First-principles data

crystal  symmetry  case  method  remark  result  experimental value
monoclinic potassium sodium vanadium oxide (KNaV2O6)  C2/c  -  r2SCAN  -  heat capacity at constant volume (50 K) 41 J/(mol K); heat capacity at constant volume (100 K) 98 J/(mol K); heat capacity at constant volume (200 K) 158 J/(mol K); heat capacity at constant volume (298 K) 189 J/(mol K); heat capacity at constant volume (600 K) 227 J/(mol K); heat capacity at constant volume (1000 K) 240 J/(mol K)  -
YCuSb2  P4/nmm  -  r2SCAN  -  molar electronic heat capacity Ce 0.8 J/(mol K)  -
tetragonal zirconium titanium arsenide (ZrTiAs)  I4/mmm  -  r2SCAN  -  vib. entropy (50 K) 4.2 J/(mol K); vib. entropy (100 K) 21.6 J/(mol K); vib. entropy (200 K) 57.9 J/(mol K); vib. entropy (298 K) 84.0 J/(mol K); vib. entropy (600 K) 134.1 J/(mol K); vib. entropy (1000 K) 171.9 J/(mol K)  -
orthorhombic MgLaNiAl intermetallic  Cmc2_1  -  PBEsol+DMFT  -  Sommerfeld constant 3.640 mJ/(mol K²)  -
cubic TaNb6Pd intermetallic  Pm-3  -  PBEsol+DMFT  -  Sommerfeld constant 36.168 mJ/(mol K²)  -
cubic CaMn7O12  -  -  r²SCAN+U  -  heat capacity at constant volume (50 K) 44 J/(mol K); heat capacity at constant volume (100 K) 144 J/(mol K); heat capacity at constant volume (200 K) 308 J/(mol K); heat capacity at constant volume (298 K) 392 J/(mol K); heat capacity at constant volume (600 K) 468 J/(mol K); heat capacity at constant volume (1000 K) 488 J/(mol K)  -
BaRh2Cu  R3m  -  r2SCAN  -  distance to the convex hull 0.0 meV atom⁻¹; E_coh 4.35 eV/atom; DOS at EF 0.83 per eV per atom; γ_band 7.88 mJ/(mol K²); density ρ 7.49 g/cm3  -
trigonal mercury zinc sulfide (HgZnS2)  P3m1  -  PET-OMAD-S (machine-learned potential)  -  lowest optical phonon frequency at Γ (imaginary shown as negative) 40.01 1/cm; orientation-averaged linear thermal expansion coefficient αL(300 K) 4.298 ppm/K; CTE perpendicular to c at 300 K 4.686 ppm/K; CTE ∥ c at 300 K 3.523 ppm/K; Grüneisen γ(300 K) 0.478; Cp at 300 K 92.52 J/(mol K)  -
orthorhombic Rh6CuAl5 intermetallic  Cmmm  -  r2SCAN  -  distance to the convex hull 0.0 meV atom⁻¹; E_coh 5.55 eV/atom; DOS at EF 0.24 per eV per atom; γ_band 6.8 mJ/(mol K²); density ρ 8.63 g/cm3  -
monoclinic Ti4Mo3 intermetallic  Cm  -  PBEsol+DMFT  -  Sommerfeld constant 23.562 mJ/(mol K²)  -
orthorhombic Sn2GeSiO8  Cmmm  -  PBEsol  -  lowest optical phonon frequency at Γ (imaginary shown as negative) 120.5 1/cm; mean electronic dielectric constant ε∞ 4.352; orientation-averaged linear thermal expansion coefficient αL(300 K) 4.510 ppm/K; Grüneisen γ(300 K) 1.065; Cp at 300 K 212.5 J/(mol K); standard entropy at 298.15 K 181.8 J/(mol K)  -
cubic yttrium magnesium carbide (Y3Mg3C)  Fd-3m  -  r2SCAN  -  distance to the convex hull 12 meV atom⁻¹; E_coh 3.81 eV/atom; DOS at EF 0.84 per eV per atom; γ_band 13.86 mJ/(mol K²); density ρ 3.58 g/cm3  -
Y3Cu2Ga  P-3m1  -  r2SCAN  -  distance to the convex hull 42 meV atom⁻¹; E_coh 4.21 eV/atom; DOS at EF 0.54 per eV per atom; γ_band 7.68 mJ/(mol K²); density ρ 5.95 g/cm3  -
orthorhombic In2AsSb  Pmm2  -  r2SCAN  -  lowest optical phonon frequency at Γ (imaginary shown as negative) 34.61 1/cm; orientation-averaged linear thermal expansion coefficient αL(300 K) 5.312 ppm/K; Grüneisen γ(300 K) 0.627; Cp at 300 K 96.24 J/(mol K); standard entropy at 298.15 K 166.20 J/(mol K)  -
orthorhombic Mg2AgGa3 intermetallic  Pmm2  -  r2SCAN  -  distance to the convex hull 37 meV atom⁻¹; E_coh 2.59 eV/atom; DOS at EF 0.31 per eV per atom; γ_band 4.44 mJ/(mol K²); density ρ 5.60 g/cm3  -
triclinic magnesium indium tungsten oxide (MgIn6WO12)  P-1  -  r²SCAN+U  -  heat capacity at constant volume (50 K) 60 J/(mol K); heat capacity at constant volume (100 K) 162 J/(mol K); heat capacity at constant volume (200 K) 314 J/(mol K); heat capacity at constant volume (298 K) 392 J/(mol K); heat capacity at constant volume (600 K) 468 J/(mol K); heat capacity at constant volume (1000 K) 486 J/(mol K)  -
tetragonal Zr2CoIr2CuAl2  P-4m2  -  r2SCAN  -  distance to the convex hull 34 meV atom⁻¹; E_coh 5.94 eV/atom; DOS at EF 0.47 per eV per atom; γ_band 8.88 mJ/(mol K²); density ρ 10.05 g/cm3; E_form (SOC) -0.750 eV/atom  -
amorphous Si47B34P19 oxide  -  -  r²SCAN+rVV10  a learned potential made the glass  phonon entropy at 300 K 1.70 k_B per atom; zero-point vibrational energy (ZPVE) 113 meV atom⁻¹  -
orthorhombic Sc3Hf2TaCo6 intermetallic  Cmmm  constrained to the Sc3Hf2TaIr6 lattice  PBEsol+DMFT  -  Sommerfeld constant 48.43 mJ/(mol K²)  -
tetragonal thorium titanium oxide (ThTiO4)  I4_1/a  -  r²SCAN, harmonic  -  high-to-low edge ratio of the lowest-lying vibrational band gap at the r2SCAN level (1 if no gap opens) 1.04; vibrational zero-point energy at the r²SCAN level 64.2 meV atom⁻¹; phonon entropy at 298 K calculated with r2SCAN 123.6 J/(mol K)  -
monoclinic BaCo3(P2O7)2  P2_1/c  -  r²SCAN+U  -  heat capacity at constant volume (50 K) 57 J/(mol K); heat capacity at constant volume (100 K) 154 J/(mol K); heat capacity at constant volume (200 K) 286 J/(mol K); heat capacity at constant volume (298 K) 365 J/(mol K); heat capacity at constant volume (600 K) 475 J/(mol K); heat capacity at constant volume (1000 K) 519 J/(mol K)  -
LaPdZn  P63/mmc  -  r2SCAN  -  distance to the convex hull 15 meV atom⁻¹; E_coh 3.88 eV/atom; DOS at EF 0.61 per eV per atom; γ_band 4.32 mJ/(mol K²); density ρ 7.64 g/cm3  -
Y3AgZn2  P4/mmm  -  r2SCAN  -  distance to the convex hull 0.0 meV atom⁻¹; E_coh 3.40 eV/atom; DOS at EF 0.79 per eV per atom; γ_band 11.16 mJ/(mol K²); density ρ 6.08 g/cm3  -
tetragonal magnesium nickel carbide (MgNiC2)  P4/nmm  -  PBEsol+DMFT  -  Sommerfeld constant 0.588 mJ/(mol K²)  -
rhombohedral Ni4Au intermetallic  R-3m  P = 8 GPa  PBEsol+DMFT  -  Sommerfeld constant 112.05 mJ/(mol K²)  -
L12 TiAl3  Pm-3m  -  PBEsol+DMFT  -  Sommerfeld constant 6.092 mJ/(mol K²)  -
tetragonal Sc4RhCu3 intermetallic  P4/mmm  -  PBEsol+DMFT  -  Sommerfeld constant 13.760 mJ/(mol K²)  -
tetragonal calcium palladium arsenide (CaPd2As2)  P4/mmm  -  r2SCAN  -  distance to the convex hull 47 meV atom⁻¹; E_coh 3.97 eV/atom; DOS at EF 0.30 per eV per atom; γ_band 3.50 mJ/(mol K²); density ρ 6.97 g/cm3  CaPd2As2 (I4/mmm): Sommerfeld coefficient 6.5 mJ/(mol K²) (from 0.45 to 4.5 K, from the normal-state heat capacity, on a single crystal)
orthorhombic bismuth copper nickel oxide (BiCuNi2O6)  Pnnm  -  PET-OMat, harmonic, on a structure that the potential relaxed and DFT didn't  -  upper edge divided by lower edge of the lowest-frequency gap in the phonon spectrum computed with a machine-learning force field (1 without a gap) 1.04; MLIP zero-point energy E_ZPE 61.1 meV atom⁻¹; vibrational entropy at 298 K from a machine-learning potential 206 J/(mol K)  -
tetragonal europium iron phosphide (EuFe2P2)  I4/mmm  -  r2SCAN  -  vib. entropy (50 K) 14.0 J/(mol K); vib. entropy (100 K) 46.0 J/(mol K); vib. entropy (200 K) 103.5 J/(mol K); vib. entropy (298 K) 145.5 J/(mol K); vib. entropy (600 K) 228.0 J/(mol K); vib. entropy (1000 K) 290.5 J/(mol K)  -
monoclinic Ca3PtGa3 intermetallic  C2/m  -  r2SCAN  -  distance to the convex hull 34 meV atom⁻¹; E_coh 3.64 eV/atom; DOS at EF 0.62 per eV per atom; γ_band 10.22 mJ/(mol K²); density ρ 5.25 g/cm3; E_form (SOC) -0.710 eV/atom  -
orthorhombic ErCoZn intermetallic  Imma  -  PBEsol+DMFT  -  Sommerfeld constant 6.126 mJ/(mol K²)  -